* RhPo3 (Pnma): r2SCAN+D4 charge-current spin polarization P_j (majority spin positive) 0.0 %, square root of the Fermi-surface average of v_F² 4.60 10⁵ m/s, smallest principal value of the plasma frequency tensor 1.68 eV, maximum plasma frequency 4.10 eV, electron mean free path–resistivity product λρ_0 30.0 10⁻¹⁶ Ω m², ρλ along the best axis 15.4 10⁻¹⁶ Ω m²
* TaW2 (I4/mmm), fixed TaNi2 cell: PET-OMAD-S (machine-learned potential) minimum optical phonon frequency ω_min at the Γ point (imaginary modes negative) 237.7 cm⁻¹
* In2AlP3 (I-4m2): revPBE+D3(BJ) calculated energy band gap 1.42 eV
* fluorite CdF2, ε_[001] = -1%, uniaxial: PET-MAD-S 1.6 (machine-learned potential) orientation-averaged phonon thermal conductivity at 300 K 4.853 W/(m K), lattice thermal conductivity perpendicular to the c axis at 300 K 4.767 W/(m K), c-axis lattice thermal conductivity at 300 K 5.025 W/(m K), isotropic average of the lattice thermal conductivity tensor at 300 K in the absence of isotopic disorder 4.870 W/(m K) [experiment: unstrained CdF2 (Fm-3m): thermal conductivity = 4.3 W/(m K) (300 K), thermal conductivity = 4.4 W/(m K) (300 K, steady-state longitudinal heat flow)]
* Li2BaAs2 (P4/mmm): HSEsol E_f -0.90 eV atom⁻¹
* Ga2AlP3 (I-4m2), on the lattice of In2AlP3: GGA-PBEsol average nearest-neighbor distance ⟨d_NN⟩ 2.483 Å, mean Ga-site bond distance (CN = 4) 2.485 Å
* Mg2PtSi (P63/mmc): r²SCAN mean atomic volume 16.9 Å³/atom [experiment: volume = 16.73 Å³/atom (diffraction)]
* ThMnNi4 (F-43m): r²SCAN crystal density 10.15 g/cm^3, crystal binding energy relative to isolated atoms 4.96 eV atom⁻¹, density of states at the Fermi level 0.37 per eV per atom
* alpha′-Ag3In (Pm-3m), ε_biax = -1% in the (001) plane: r²SCAN product of resistivity and electron mean free path along the c direction 9.441 10⁻¹⁶ Ω m²
* NdRhCuGe2 (I-4m2): r²SCAN crystal density 8.45 g/cm^3, energy relative to competing phases 70 meV per atom, density of states at the Fermi level 0.66 per eV per atom
* In3NbMo2S6 (P-62m): vdW-DF3-opt2 mean atomic volume 20.6 Å³/atom
* 2H-SnS2 (P-3m1), sheet, 3 layers: PBE+D3(BJ) E_vac − E_VBM 6.67 eV [experiment: SnS2 (P-3m1): surface ionisation energy = 6.44 eV (single crystal, 300 K, slight surface contamination, possible band bending, XPS)]
* K2GeBr6 (Fm-3m): r2SCAN+rVV10 shear modulus μ 9 GPa, tensile modulus 24 GPa
* TaO2Cl (Pnma): r2SCAN+rVV10 B_0 44 GPa
* Th2Rh2In (P4/mbm): GGA-PBE magnetization M 0.00 μB per atom
* BaGaSbO (Pmn21): r²SCAN conduction-band density of states effective mass 0.80 m_e, m*_e along the lightest axis 0.13 m_e, electron effective mass in the heaviest direction 1.43 m_e, vertical energy gap from the conduction band edge to the next band up 0.37 eV, hole DOS mass 1.33 m_e, smallest principal effective mass of holes 0.11 m_e
* AlBN2 (P-4m2), ε_biax = +1% in the (110) plane: GGA-PBEsol Poisson's ratio (Hill) 0.221, polycrystalline longitudinal sound velocity 12.10 km/s, shear sound speed (polycrystalline) 7.239 km/s, Debye temperature (elastic) 1185 K
* rutile SnO2, ε_biax = -3% in the (001) plane: r²SCAN E_strain 24.32 meV per atom, half-trace of the in-plane stress tensor (compression negative) -10.71 GPa
* rutile-type SiO2: GGA-PBEsol harmonic average of the effective mass of holes over crystal directions 1.229 m_e, G_VRH 209.8 GPa, aggregate Young's modulus Y (VRH) 508.0 GPa, second-order elastic constant C11 420.2 GPa, second-order elastic constant C12 197.0 GPa [experiment: shear modulus = 220 GPa (stishovite), Young's modulus = 536.2 GPa (stishovite), C11 = 453 GPa (stishovite (rutile structure), 298 K), C12 = 207 GPa (stishovite, Brillouin scattering)]
* RbInO2 (P63/mmc), carriers: electrons: a model fitted to full electron-phonon transport (PBEsol, on bands fitted to HSE06's) peak directionally averaged thermoelectric power factor for electrons, predicted by a model fit to full matrix elements 2.9 μW/(cm K²)
* ScAlSe3 (P3m1), atomically thin sheet, 1L: rev-vdW-DF2 cleavage energy E_cl 0.37 J/m^2
* TlFe4S5 (C2/m): r²SCAN crystal density 4.03 g/cm^3, energy relative to competing phases -3 meV per atom, crystal binding energy relative to isolated atoms 4.13 eV atom⁻¹
* MgNi4ZnP2 (Pm): r²SCAN B_0 130 GPa
* Ba2Zn3Se (R-3m): r2SCAN+rVV10, from the optical spectrum free-carrier plasma energy 4.24 eV